With r2SCAN, we obtain for Cu3AuZn2 (C2/c) an enthalpy of formation of -0.04 eV/atom.
With HSE06, we obtain for C11H14Cl3NO6 (#4) a calculated smallest valence-to-conduction band separation at the same k-point of 5.51 eV and a calculated E_g (with SOC) of 5.49 eV.
With r2SCAN, we obtain for Y4Ir3 (#166) an interband contribution to ε_2 at 3 eV of 8.9 and an interband contribution to ε_2 at 5 eV of 9.8.
Calculations on In4AlP2As3 (#160) with PET-OMat-S (machine-learned potential) yield a lowest ω_opt(Γ) (< 0 if imaginary) of 33.70 cm^-1, a lattice thermal conductivity at 300 K, averaged over x, y and z of 19.12 W/m·K, a 300 K lattice thermal conductivity (LTC) transverse to the c axis of 21.81 W/m·K, a lattice thermal conductivity in the c direction at 300 K of 13.76 W/m·K and an isotopically pure lattice thermal conductivity κ_pure at 300 K, averaged over x, y and z of 19.16 W/m·K.
Calculations on CoNi2InSb (#156) with PBEsol yield a bulk modulus K of 147 GPa.
With optB88-vdW, we obtain for TaWMo2P4 (#156) a density of states within about 0.2 eV of the Fermi energy of 0.417 states/eV per atom.
With r²SCAN+SOC, we obtain for BaBON (#14) a spin-splitting energy ΔE (VB) of 0.00 meV, a linear spin-splitting coefficient for holes of 0.00 eV Å, a magnitude of the conduction-band spin splitting of 0.00 meV and a k-linear conduction-band spin-splitting coefficient of 0.00 eV Å.
Calculations on LaRhPdIn2 (#129) with r2SCAN yield an unscreened plasma energy of the conduction electrons of 4.02 eV, a minimum unscreened plasma energy over polarizations of 3.36 eV, an energy of the lowest plasmon mode of 11.14 eV, a −ε_1/ε_2 at 633 nm of 0.37, a solar absorptance of an opaque sample of 39 % and a luminous transmittance of a 10 nm thick film of 33 %.
Calculations on YSeF (#194) with HSE06 yield a calculated lowest direct band-gap energy E_dir of 2.727 eV.
Calculations on CrIrTe (#63) (at a pressure of 2 GPa) with r²SCAN+D3(BJ) yield a unit-cell edge length a of 3.747 angstrom, a lattice parameter b of 16.02 angstrom, a c-axis length of 3.828 angstrom, a density of 10.74 g/cm³, a mean nearest-neighbour (NN) spacing of 2.476 angstrom and a smallest first-neighbour distance of chromium of 2.350 angstrom.
Calculations on the 119Sn Mössbauer spectrum of Mg2SnN (R-3m) with r2SCAN yield a Sn isomer shift relative to CaSnO3 or SnO2 of 2.51 mm/s, a tin quadrupole splitting Δ of 2.01 mm/s, a Sn-site V_zz of -24.3 ×10²¹ V/m² and an asymmetry parameter of the electric field gradient at Sn of 0.00.
With PBEsol, we obtain for B2 ScZn a density of 5.080 g/cm³, a mean nearest-neighbour (NN) spacing of 2.861 angstrom, a unit-cell edge length a of 3.304 angstrom and a mean Sc-site bond distance (CN = 8) of 2.861 angstrom. In the lab, it shows a = 3.35 Å (diffraction).
With r2SCAN, we obtain for Ba4LaZr3O12 (#229) an occupation n_5p per Ba atom of 5.9, a centre of gravity of the occupied Ba 5p states with respect to the Fermi energy of -11.08 eV, an occupation n_5d per La atom of 1.4, a centre of gravity of the occupied La 5d states with respect to the Fermi energy of -2.60 eV, an occupation n_4f per La atom of 0.3 and a centre of gravity of the occupied La 4f states with respect to the Fermi energy of -1.42 eV.
With r²SCAN+U, we obtain for CuWO4 (P-1) a calculated band gap of 2.23 eV. Measurements on it find a band gap of 2.3 eV (triclinic, wolframite-related, 300 K, optical absorption).
With HSE06, we obtain for MgCd2ZnSb4 (P21) a calculated smallest valence-to-conduction band separation at the same k-point of 1.01 eV and a density of 5.95 g/cm³.
With r²SCAN+rVV10, we obtain for GdPoAt (#59) an E_hull of 5 meV atom⁻¹, a density of 7.73 g/cm³ and an energy of formation including the spin-orbit interaction of -1.185 eV/atom.
With r2SCAN, we obtain for ZrPtIn (P-62c) a C11 of 253 GPa, a C12 of 114 GPa, a C13 of 111 GPa, a C33 of 202 GPa and a C44 of 84.6 GPa.
Calculations on the point defect Al_Ge (6-fold site) in BaGe7P12 (#148) (substitution level 1/14) with optB88-vdW (remark: doubtful: it includes the strain energy of another functional's geometry) yield a substitution energy E_sub of -0.97 eV.
With r2SCAN, we obtain for Li3PdIn2O6 (#12) an E_hull of 80 meV atom⁻¹, an atomisation energy per atom of 4.19 eV/atom and a density of 5.94 g/cm³.
With r²SCAN+SOC, we obtain for holes in K3ScSi2O7 (#194) a maximum PF/τ at 300 K of 7.6 ×10¹⁰ W/(m K² s), a maximum PF/τ at 600 K of 15 ×10¹⁰ W/(m K² s) and a maximum PF/τ at 900 K of 26 ×10¹⁰ W/(m K² s).
With r²SCAN+rVV10, we obtain for the 121Sb Mössbauer parameters of GeSbS (#52) a Sb Mössbauer isomer shift with respect to InSb of -2.40 mm/s, a quadrupolar coupling constant at the Sb nucleus of 8.48 mm/s, a Sb-site V_zz of -19.3 ×10²¹ V/m² and an asymmetry parameter of the electric field gradient at Sb of 0.24.
Calculations on Cu3As (#59) with r2SCAN yield a density of 8.60 g/cm³, an atomisation energy per atom of 3.58 eV/atom and a density of states at the Fermi level of 0.189 per eV per atom. In experiments on Cu3As (cubic, I-43d), the density is 8 g/cm³.
With r²SCAN+U, we obtain for LaFe4Cm3O12 (#6) a La-site V_zz of -11.5 ×10²¹ V/m², an asymmetry parameter of the electric field gradient at La of 0.34, a magnitude of the La quadrupole coupling constant of 57.2 MHz and a maximum lanthanum nuclear quadrupole resonance (NQR) frequency of 12.1 MHz.
With r2SCAN, we obtain for ZnIn3Sn (#14) a density of states at the Fermi energy including spin-orbit interaction of 0.40 per eV per atom.
With HSE06, we obtain for RbCd3(CO3)4 (R32) a calculated spin-resolved band gap (one channel) of 5.45 eV.
With r²SCAN+rVV10 shifted to the HSE06 gap, we obtain for C22H30N2O12 (#2) a RI at 589 nm (vibration direction 33° from a) of 1.51, a principal refractive index at 589 nm (axis inclined 32° to c) of 1.84 and a n (λ = 589 nm, E at 20° to b) of 1.88.
With HSE06+SOC, we obtain for CB electrons in Tl6TeO12 (#148) a Seebeck coefficient at 900 K and a carrier concentration of 1e+18 cm⁻³ of -353 uV/K, a Seebeck coefficient at 900 K and a carrier concentration of 1e+19 cm⁻³ of -203 uV/K and a Seebeck coefficient at 900 K and a carrier concentration of 1e+20 cm⁻³ of -68 uV/K.
With r²SCAN+rVV10 with HSE06 band edges, we obtain for the point defect V_Se in CdIn4P4Se (#160) (in the growth environment that most promotes this defect) a charge-state +2 formation energy (E_F at the VB maximum) of 0.72 eV, a charge-state +1 formation energy (E_F at the VB maximum) of 1.23 eV, a charge-state 0 formation energy (E_F at the VB maximum) of 1.29 eV, a charge-state -1 formation energy (E_F at the VB maximum) of 2.57 eV and a charge-state -2 formation energy (E_F at the VB maximum) of 4.06 eV.
Calculations on YPd2B2C (#139) with r2SCAN yield a lattice vibrational free energy at 50 K of 62 meV atom⁻¹, a lattice vibrational free energy at 100 K of 59 meV atom⁻¹, a lattice vibrational free energy at 200 K of 47 meV atom⁻¹, a lattice vibrational free energy at 298 K of 25 meV atom⁻¹, a lattice vibrational free energy at 600 K of -77 meV atom⁻¹ and a lattice vibrational free energy at 1000 K of -268 meV atom⁻¹.
With HSE06, we obtain for Sr2ZnBiN (P4/mmm) a calculated band gap of 0.00 eV.
With r²SCAN+rVV10, we obtain for the PdTe2 (0001) [P-3m1]/Li2Te (111) [Fm-3m] interface (remark: this method failed a lab check: work of separation) an ideal work of separation (W_sep) of 0.334 J/m2.
With r2SCAN, we obtain for Y2Ni4In3 (#164) a volume of 17.8 A^3/atom.